Calculated properties

Task: estimate the PET-OMAD-S (machine-learned potential) result for dimanganese boride (Mn2B) [I4/mcm, no. 140] (pressure: 6 GPa).
Answer: cell volume per atom 8.3 Å^3/atom
In the lab, Mn2B (I4/mcm) at ambient pressure shows a volume of 9.29 Å³/atom (diffraction).

Task: estimate the r2SCAN with HSE06's shift result for amorphous Sn70Ga25Ge5 oxide (remark: a learned potential made the glass).
Answer: calculated optical band gap (Tauc) 2.526 eV and index of refraction at 633 nm 2.015

Task: estimate the DFT (r2SCAN) result for Li2MgS4Sb [Imma, no. 74].
Answer: imaginary part of the dielectric constant due to interband transitions at 3 eV 2.8 and imaginary part of the dielectric constant due to interband transitions at 5 eV 11

Task: estimate the DFT (r2SCAN) result for NaO6RuSr3 [R-3c, no. 167] (at T = 300 K).
Answer: 3rd-order/2nd-order force ratio in percent for thermal displacements with classical statistics 16, percentage contribution of four-phonon processes to the scattering of heat-carrying phonons 5 and Wigner coherence term as a percentage of total κL 7

Task: estimate the N12-SX result for KAuCdS2 [P2/c] (on the lattice of KAuCdSe2).
Answer: calculated Eg 2.90 eV

Task: estimate the hybrid DFT (HSE06) result for Mn2CoGe [F-43m] (remark: doubtful: the run may have ended in a false, metastable or unconverged electronic or spin state).
Answer: magnetization M 2.25 Bohr magnetons per atom
Experimentally, it has a saturation moment per atom of 0.7475 μB (polycrystal, 5 K, SQUID).

Task: estimate the r2SCAN+rVV10 with HSE06 band edges result for Be-site Li in BeCd4Se5 [I-4, no. 82].
Answer: acceptor ionization energy (−1/0) 0.09 eV and (−1/0) level's depth below the conduction band minimum 1.88 eV

Task: estimate the HSE06 + spin-orbit coupling result for ZnS0.0625Se0.9375/MgS on GaAs(001).
Answer: conduction band offset Ec(MgS) − Ec(ZnS0.0625Se0.9375) 0.558 eV, valence band offset Ev(ZnS0.0625Se0.9375) − Ev(MgS) 1.636 eV, calculated band gap of ZnS0.0625Se0.9375 2.340 eV and calculated band gap of MgS 4.534 eV

Q: What does r2SCAN+rVV10 give for C4H8Br4Si [P-42_1c, no. 114]?
A: The centre of gravity of the occupied Br 4p states with respect to the top of the valence band is -1.34 eV.

Task: estimate the r2SCAN+rVV10 result for BaGePd2Se4 [I-42m, no. 121].
Answer: elastic shear modulus 21.2 GPa, E-modulus 57.0 GPa, Poisson coefficient 0.35, density ρ 6.34 g/cc, bulk modulus of elasticity 55.8 GPa and universal anisotropic index 1.4

Q: What does r2SCAN+rVV10 give for SeTeZr [C2/m, no. 12]?
A: The spectral position of the reflectivity minimum is 420 nm and the dip reflectance is 23 %.

Q: What does DFT (r2SCAN) give for Au6BaPd6 [Immm, no. 71]?
A: The distance between nearest palladium atoms is 2.71 angstrom, the Pd–Au nearest-neighbor distance is 2.72 angstrom, the distance between nearest gold atoms is 2.78 angstrom and the Ba–Au nearest-neighbor distance is 3.21 angstrom.

Q: What does hybrid DFT (HSE06) give for O4Pa2S [R-3m, no. 166]?
A: The calculated Eg is 2.37 eV.

Task: estimate the r2SCAN+rVV10 result for Ca3LaSe4 [Cmmm, no. 65].
Answer: density of states at the Fermi level 0.26 per eV per atom

Task: estimate the DFT (r2SCAN) result for In2MoTi5 [I4/mmm, no. 139].
Answer: elastic shear modulus 54.5 GPa, E-modulus 143 GPa, Poisson coefficient 0.31, density ρ 6.60 g/cc, bulk modulus of elasticity 123 GPa and universal anisotropic index 0.18

Task: estimate the PET-OMat-S (machine-learned potential) result for IrO3Sr [Imma, no. 74].
Answer: softest optical mode frequency at q = 0 (negative if unstable) 80.64 1/cm